DFT results

crystal, space group, case, experiment, functional, result
orthorhombic ScOCl, #59, T/K = 300, -, r2SCAN+rVV10, median speed of the phonons responsible for heat conduction along the easiest heat-flow direction 3.1 km/s; median lifetime of phonons carrying heat along the best-conducting direction 4.3 ps
tetragonal TlSnSbO₆, #102, -, -, r2SCAN shifted to the HSE06 gap, "calculated excess of the optical onset over the energy gap 0.82 eV; direct-transition absorption onset at α = 10 × 10⁴ cm⁻¹ 3.73 eV; α_direct at λ = 589 nm 0.038 per μm; ideal solar cell efficiency η (thickness L = 0.5 μm, direct absorption) 8.3 %"
tetragonal NpCuPO, #129, +2.4% [001] uniaxial strain, "unstrained NpCuPO (P4/nmm): volume = 14.57 Å³/atom (100 K, diffraction)", DFT (r2SCAN), volume per atom 14.9 Å³ per atom
tetragonal Na₅Nd₄Si₄O₁₆F, #82, T/K = 300, -, DFT (r2SCAN), frequency below which phonons contribute 50% of κ_L 45 cm^-1; frequency below which phonons contribute 90% of κ_L 313 cm^-1